| crystal | space group | measured | theory | result |
|---|---|---|---|---|
| cubic lanthanum titanium trioxide | - | - | r2SCAN+U | highest mode slope 6.9 cm-1/GPa; highest mode Gruneisen parameter 2.07; least Gruneisen parameter of modes from 50 cm-1 0.76; bulk modulus 189 GPa |
| hafnium dioxide | Pbca, orthorhombic | bulk modulus 220 GPa (at room temperature, by x-ray diffraction under pressure) | DFT-r2SCAN | highest mode slope 5.1 cm-1/GPa; highest mode Gruneisen parameter 1.41; bulk modulus 218 GPa |
| Ta2C | Pnma | - | DFT-r2SCAN | highest mode slope 3.1 cm-1/GPa; highest mode Gruneisen parameter 1.21; least Gruneisen parameter of modes from 50 cm-1 1.1; bulk modulus 274 GPa |
| Ti7SiN8 | Fm-3m | - | DFT-r2SCAN | highest mode slope 3.2 cm-1/GPa; highest mode Gruneisen parameter 1.41; least Gruneisen parameter of modes from 50 cm-1 0.91; bulk modulus 287 GPa |
| Co13Pt3 | P-6m2, hexagonal | - | DFT-r2SCAN | highest mode slope 2.9 cm-1/GPa; highest mode Gruneisen parameter 2.33; least Gruneisen parameter of modes from 50 cm-1 1.4; bulk modulus 220 GPa |
| zircon-type scandium vanadate | I41/amd, tetragonal | bulk modulus 178 GPa (zircon, 300 K, high-pressure powder XRD) | DFT-r2SCAN | highest mode slope 5.6 cm-1/GPa; highest mode Gruneisen parameter 0.98; least Gruneisen parameter of modes from 50 cm-1 -7.8; bulk modulus 164 GPa |
| CuZrTiO5 | P212121, orthorhombic | - | DFT-r2SCAN | highest mode slope 2.3 cm-1/GPa; highest mode Gruneisen parameter 0.48; least Gruneisen parameter of modes from 50 cm-1 -1.15; bulk modulus 154 GPa |
| ordered Hf0.25Zr0.75O2 | P-1, triclinic | - | DFT-r2SCAN | highest mode slope 3.5 cm-1/GPa; highest mode Gruneisen parameter 0.83; bulk modulus 180 GPa |
| Ag2BeSnS4 | I-4, tetragonal | - | DFT-r2SCAN | highest mode slope 14.2 cm-1/GPa; highest mode Gruneisen parameter 1.86; least Gruneisen parameter of modes from 50 cm-1 0.7; bulk modulus 66 GPa |
| Sr3EuRhO6 | R-3c, rhombohedral | - | DFT-r2SCAN | highest mode slope 4.8 cm-1/GPa; highest mode Gruneisen parameter 0.97; least Gruneisen parameter of modes from 50 cm-1 0.7; bulk modulus 114 GPa |
| Pt5ZnP | P4/mmm | - | DFT-r2SCAN | highest mode slope 3.7 cm-1/GPa; highest mode Gruneisen parameter 2.57; least Gruneisen parameter of modes from 50 cm-1 2.36; bulk modulus 233 GPa |
| ScCuSi | P-62m, hexagonal | - | DFT-r2SCAN | highest mode slope 5.0 cm-1/GPa; highest mode Gruneisen parameter 1.58; least Gruneisen parameter of modes from 50 cm-1 1.07; bulk modulus 120 GPa |
| AgZn2GaS4 | I-42m, tetragonal | - | DFT-r2SCAN | highest mode slope 6.9 cm-1/GPa; highest mode Gruneisen parameter 1.43; least Gruneisen parameter of modes from 50 cm-1 -1.3; bulk modulus 75 GPa |
| V2SiO5 | Fddd, orthorhombic | - | r2SCAN+U | highest mode slope 6.0 cm-1/GPa; highest mode Gruneisen parameter 1.18; least Gruneisen parameter of modes from 50 cm-1 -7.9; bulk modulus 196 GPa |
| SrO2 | I4/mmm | - | DFT-r2SCAN | highest mode slope 6.1 cm-1/GPa; highest mode Gruneisen parameter 0.56; least Gruneisen parameter of modes from 50 cm-1 0.56; bulk modulus 85 GPa |
| Y2VO5 | P212121, orthorhombic | - | r2SCAN+U | highest mode slope 1.8 cm-1/GPa; highest mode Gruneisen parameter 0.35; least Gruneisen parameter of modes from 50 cm-1 -1.4; bulk modulus 155 GPa |